[r²SCAN] orthorhombic O4Rb3Rh2 (Cmcm, #63): formation energy = -1.2 eV/atom
[r2SCAN+rVV10] P6_3mc GaN(11-20) with a Pbcm TlF(100) overlayer: work of separation = 0.50 J/m², shortest distance across = 3.01 Å, interface dipole = -1.11 eV
[HSE06] tetragonal PdS, O-on-S substitution, 1 out of 16: calculated widest gap near the Fermi level = 0.890 eV, calculated gap between filled and empty levels = 0.890 eV [experimental value: PdS (P42/m): band gap 1.6 eV (approximate, n-type)]
[MS2] Li2O (Fm-3m): formation energy = -1.9 eV/atom [experimental value: formation enthalpy -598 kJ/mol (298 K, Kubaschewski thermochemical tables)]
[r2SCAN+rVV10] Rb2ScPuSe4 (P2/m): site moments (Pu) = 4.80 μB
[r2SCAN + SOC] matsubaraite (O22Si4Sr4Ti5) (C2/m, #12), n-type conduction: Seebeck coefficient at 600 K (doping 1e+18 per cm³) = -586 μV/K, Seebeck coefficient at 600 K (doping 1e+19 per cm³) = -387 μV/K, Seebeck coefficient at 600 K (doping 1e+20 per cm³) = -190 μV/K, Seebeck coefficient at 600 K (doping 1e+21 per cm³) = -36 μV/K
[r²SCAN] monoclinic AgO8P2Ta (C2/m, #12): field gradient Vzz (Ag) = -17.9 ×10²¹ V/m², field gradient's asymmetry (Ag) = 0.00, field gradient Vzz (Ta) = 7.30 ×10²¹ V/m², field gradient's asymmetry (Ta) = 0.55, quadrupole coupling size (Ta) = 560 MHz, highest NQR line (Ta) = 116 MHz
[r2SCAN and r2SCAN+rVV10] Zn2AuGaTe4 (I-42m): highest polar longitudinal frequency = 220 cm-1
[r²SCAN] trigonal IrO6PdTe (P-31c, #163): mean Bader charge (Pd) = 1.23 e, mean Bader charge (Ir) = 1.80 e, mean Bader charge (Te) = 3.24 e, mean Bader charge (O) = -1.04 e
[r²SCAN] monoclinic As4MnRu (P2/m, #10): elastic constant (C44) = 57.3 GPa, elastic constant (C55) = 106 GPa, elastic constant (C66) = 108 GPa, elastic constant (C15) = 3.7 GPa, elastic constant (C25) = 1.9 GPa, elastic constant (C35) = -2.8 GPa
[r²SCAN] Ni7Ir3Si4 (C2/m): width of hyperbolic range = 0.00 eV, mean interband ε2 from 800 to 2500 nm = 39
[HSE06] monoclinic Br7In4Y (C2/m, #12): calculated least direct gap = 2.97 eV, calculated band gap with spin-orbit coupling = 2.57 eV
[PBEsol+SOC] Pd6CuNiZn4 (I4/mmm): calculated band gap = 0.0 eV
[HSE06] a-Te–O (33.3 at.% Te and 66.7 at.% O), Zr-on-Te substitution (remark: this method failed its lab check; a learned potential made the glass; the carrier often lies away from the defect): standard deviation over sites of the transition level above valence band (+1/0) = 0.08 eV, standard deviation over sites of the transition level above valence band (0/-1) = 0.25 eV
[r2SCAN+rVV10] monoclinic CrPS3Te (C2/m, #12), temp. 600 K: lattice thermal conductivity = 2.4 W/(m K), isotopically pure lattice thermal conductivity = 2.4 W/(m K), lattice thermal conductivity in 100 nm grains = 1.7 W/(m K), lattice thermal diffusivity = 1.4 mm²/s, isochoric heat capacity = 1.71 MJ/(m³ K), heat capacity weighted anharmonic linewidth percent of frequency = 2.4
[PET-MAD-S 1.6 (machine-learned potential)] PbSn2S2Se (Cmc21): volume = 28 Å³/atom